Simulation summary

Calculations on CsScBr3 in P63/mmc with r2SCAN+rVV10 yield a lowest of the three principal plasma energies of 0.81 eV, a solar absorption efficiency of a flat surface of 80 %, a −ε1/ε2 at 633 nm of 0.00 and a spectral reflectance at 633 nm of 6 %. With BLYP, we obtain for LiI in P63mc (+3% shear strain between [11-20] and [0001]) a calculated Eg^dir of 4.315 eV. Experimentally, LiI (P63mc) has an optical gap of 6.12 eV (film, exciton spectrum). With revPBE, we obtain for fcc Ca in Fm-3m a density of states N(E) averaged over approximately EF ± 0.2 eV of 1.172 states/eV per atom and a mean Fermi velocity ⟨vF⟩ of 4.276 10⁵ m/s. Calculations on Sr2SnI6 in R-3m with r2SCAN+rVV10 yield a frequency of the lowest-lying optical mode of 15 cm^-1 and a highest phonon frequency of 163 cm^-1. With r2SCAN+rVV10, we obtain for TaO2I in Cm a ρ of 7.10 g/cm³, a decomposition energy (negative if stable) of 48 meV per atom and an atomisation energy per atom of 6.20 eV/atom. Calculations on UPdSb in P63mc with r²SCAN yield a ρ of 10.96 g/cm³, a decomposition energy (negative if stable) of -50 meV per atom, an atomisation energy per atom of 4.81 eV/atom and a D(EF) of 0.22 per eV per atom. Calculations on AuIrF8 in P21 with GGA-PBE yield an average volume per atom of 20.4 Å³ per atom. With GGA-PBE, we obtain for ordered Ga0.5Al0.375In0.125N in R-3m (remark: doubtful) a harmonic average of the effective mass of holes over crystal directions of 0.472 m0. Calculations on Pb2TeI2 in P3m1 with vdW-DF3-opt2 yield an average volume per atom of 39.0 Å³ per atom. Calculations on CaMgGe in Pnma with r²SCAN yield an average volume per atom of 23.1 Å³ per atom. With GFN1-xTB (tight binding), we obtain for zinc-blende BP in F-43m (+2% uniaxial strain along [111]) an average volume per atom of 12.1 Å³ per atom. Experimentally, unstrained BP (F-43m) has a volume of 11.77 Å³/atom (diffraction). Calculations on NiF3 in R-3 (double counting: following, kelvin: 600) with PBEsol+DMFT at 600 K, paramagnetic yield a band gap of the paramagnetic state from DMFT of 4.1 eV and a largest long-time local moment (z component, paramagnetic DMFT) of 3.7 μB. Calculations on Rb2FeTe2 in Ibam (double counting: following, kelvin: 600) with PBEsol+DMFT at 600 K yield a relative DMFT spectral weight of the magnetic ions at the poorer gap edge (taken as 0 for no gap or a gap set by a wide band) of 61 %. With HSE, we obtain for half-Heusler TiNiSi (+1.2% uniaxial strain along [001]) a calculated Eg of 1.03 eV. Calculations on TiFe5 in F-43m (double counting: fixed, kelvin: 600) with PBEsol+DMFT at 600 K with a fixed double counting, paramagnetic yield a band gap of the paramagnetic state from DMFT of 0.0 eV, a largest long-time local moment (z component, paramagnetic DMFT) of 2.5 μB and a largest DMFT instantaneous on-site magnetic moment (z component) of 2.75 μB. With mBJ, we obtain for a neutral Zn-on-Mg antisite in MgZnO2 in R-3m (28-atom cell) a calculated largest gap near EF of 4.143 eV and a calculated HOMO-LUMO gap of 4.143 eV. In experiments on MgZnO2 (alloy, P63mc), the band gap is 4.5 eV (film). With r²SCAN, we obtain for ZrIrBe in Pnma an average volume per atom of 14.8 Å³ per atom. Calculations on orthorhombic TlI with GGA-PBEsol yield a minimum optical phonon frequency ω_min at the Γ point (imaginary modes negative) of 22.59 cm^-1. With r²SCAN, we obtain for Ti2TaSiC2 in P63/mmc an average volume per atom of 12.3 Å³ per atom. Calculations on sudburyite (PdSb) in P63/mmc (+3% biaxial strain in the (0001) plane) with r²SCAN yield an e-ph resistivity at room temperature (I ∥ ab) of 17.47 micro-ohm cm, a c-axis ρe-ph at room temperature of 22.03 micro-ohm cm, an e-ph coupling constant of 0.707 and an electron mean free path at room temperature of 6.131 nm. Calculations on LaOI in P4/nmm with r2SCAN+rVV10 yield a frequency of the lowest-lying optic mode at the zone centre of 64 cm^-1, a highest optical phonon frequency for q → 0 including the nonanalytic term of 523 cm^-1 and a lowest principal static relative permittivity of 6.81. With SevenNet-l3i5 (machine-learned potential), we obtain for Sr2CdReO6 in Fm-3m a minimum optical phonon frequency ω_min at the Γ point (imaginary modes negative) of -173.8 cm^-1. Calculations on Th(PO4)Br in P21/c with r2SCAN+rVV10 yield a magnetic moment per atom of 0.00 μB per atom. With optB86b-vdW, we obtain for Ba3Cu2S2F4 in I4/mmm a ρ of 5.40 g/cm³ and a decomposition energy (negative if stable) of 11 meV per atom.